DFT results

Within DFT-LDA, tetragonal dinickel boride (Ni2B) in I4/mcm, tetragonal is found to have a V/N of 8.3 A^3/atom. Experiment gives it a volume of 8.82 Å³/atom (diffraction). CsKMgPb in P4/nmm was studied in DFT (r2SCAN), where its density ρ equals 3.29 g/cm³, its cohesive energy E_c equals 1.71 eV atom⁻¹ and its density of states at the Fermi level equals 0.69 per eV per atom. Within PET-OMat-S (machine-learned potential), cubic Laves phase NaPt2 (at 2.5 GPa) is found to have a min. optical phonon freq. at Γ (imag. as negative) of 65.69 cm-1. Within DFT (r2SCAN), cubic BaLaCrTcO6 in F-43m, cubic is found to have a V/N of 12.4 A^3/atom.